Computed values

monoclinic PtSe₂ in P2₁/c, no. 14 was studied in rev-vdW-DF2, where its V/N equals 22.1 Å^3/atom. In the lab, PtSe2 (P-3m1) shows a volume of 20.18 Å³/atom (diffraction).
Within r2SCAN, tetragonal Ni₃PdAl₄ in P4/mmm, no. 123 is found to have a V/N of 12.4 Å^3/atom.
Within r2SCAN, triclinic Cs₃CuF₆ in P1̄, no. 2 (at 6 GPa) is found to have a V/N of 18.1 Å^3/atom.
MgNb2Ir3 in P4/mmm was studied in r2SCAN, where its V/N equals 15.6 Å^3/atom.
damaraite (Pb₃O₂(OH)Cl) was studied in r²SCAN+rVV10, where its V/N equals 18.8 Å^3/atom. In the lab, it shows a volume of 19.10 Å³/atom (diffraction).
Within r2SCAN, MgRhAl11 in C2/m is found to have a V/N of 16.5 Å^3/atom.
Within r2SCAN, ScSiSe in P4/nmm is found to have a V/N of 18.8 Å^3/atom.
tetragonal CaNi₂H₂ in I4/mmm, no. 139 was studied in r2SCAN, where its V/N equals 11.5 Å^3/atom.
Within r2SCAN, NaHfO(AsO4) in C2/c is found to have a V/N of 13.4 Å^3/atom.
tetragonal V₂Rh₃In in P4/mmm, no. 123 was studied in r2SCAN, where its V/N equals 14.6 Å^3/atom.
tetragonal NbVMo₂ in P4/mmm, no. 123 was studied in LDA, where its V/N equals 14.9 Å^3/atom.
cubic Rb₆OSI₂ in Fm3̄m, no. 225 was studied in r²SCAN+rVV10, where its V/N equals 40.0 Å^3/atom.
Within SG4, rhombohedral GeHfO₃ in R3m, no. 160 is found to have a V/N of 13.8 Å^3/atom.
TaMn2B in Cmcm was studied in PBEsol, where its V/N equals 10.7 Å^3/atom.
Within r²SCAN+rVV10, orthorhombic Cs₂TiP₂ in Ibam, no. 72 is found to have a V/N of 34.4 Å^3/atom.
Within PBEsol, MgZnO2 in P3m1 (3 + 3 superlattice) is found to have a V/N of 11.9 Å^3/atom.
Within HSE06, rhombohedral LiAsO₃ in R3c, no. 161 (spin-restricted) is found to have a V/N of 8.4 Å^3/atom. In experiments on LiAsO3 (R-3), the volume is 9.48 Å³/atom (diffraction).
Within r2SCAN, NaMn2S4 in P2/m is found to have a V/N of 20.0 Å^3/atom.
Within PBEsol, rhombohedral Au₂Pb₅ in R3̄m, no. 166 is found to have a V/N of 28.4 Å^3/atom.
monoclinic HfMoSn₂S₈ in C2/m, no. 12 was studied in r2SCAN, where its V/N equals 23.0 Å^3/atom.
orthorhombic CaMgCu in Cmcm, no. 63 was studied in r2SCAN, where its V/N equals 22.8 Å^3/atom.
Within HSEsol, hexagonal RuB in P6₃/mmc, no. 194 is found to have a V/N of 9.8 Å^3/atom.
orthorhombic Mo₂RuB₂ in Pnnm, no. 58 was studied in r2SCAN, where its V/N equals 11.0 Å^3/atom.
rhombohedral AgSbTe₂ was studied in PET-MAD-S 1.6 (machine-learned potential), where its V/N equals 28.5 Å^3/atom. In experiments on AgSbTe2 (P4/mmm), the volume is 27.91 Å³/atom (293 K, diffraction).
orthorhombic Co₂IrNi₂Al₅ in Amm2, no. 38 was studied in PBEsol, where its V/N equals 12.0 Å^3/atom.
Within r2SCAN, monoclinic Sr₂YTaO₆ in C2/m, no. 12 is found to have a V/N of 14.1 Å^3/atom. As measured, Sr2YTaO6 (P21/c) has a volume of 14.04 Å³/atom (293 K, diffraction).
V3Sb2 in C2/m was studied in r2SCAN, where its V/N equals 18.7 Å^3/atom.
monoclinic ZrO2 in P21/c was studied in PBE0, where its V/N equals 11.7 Å^3/atom. Experimentally, ZrO2 (P21/c) has a volume of 11.74 Å³/atom (diffraction).
Cs3Au2Cl in Immm was studied in LDA, where its V/N equals 40.1 Å^3/atom.
tetragonal LaNb₂Ru₃ in P4/mmm, no. 123 (biaxial ε∥ = +2.4%, (100) plane) was studied in PBEsol, where its V/N equals 18.1 Å^3/atom.
Within r²SCAN+rVV10, CaNpCl6 in R-3 is found to have a V/N of 28.1 Å^3/atom.
Within r²SCAN+rVV10, Ba6SnN2 in C2/c is found to have a V/N of 36.8 Å^3/atom.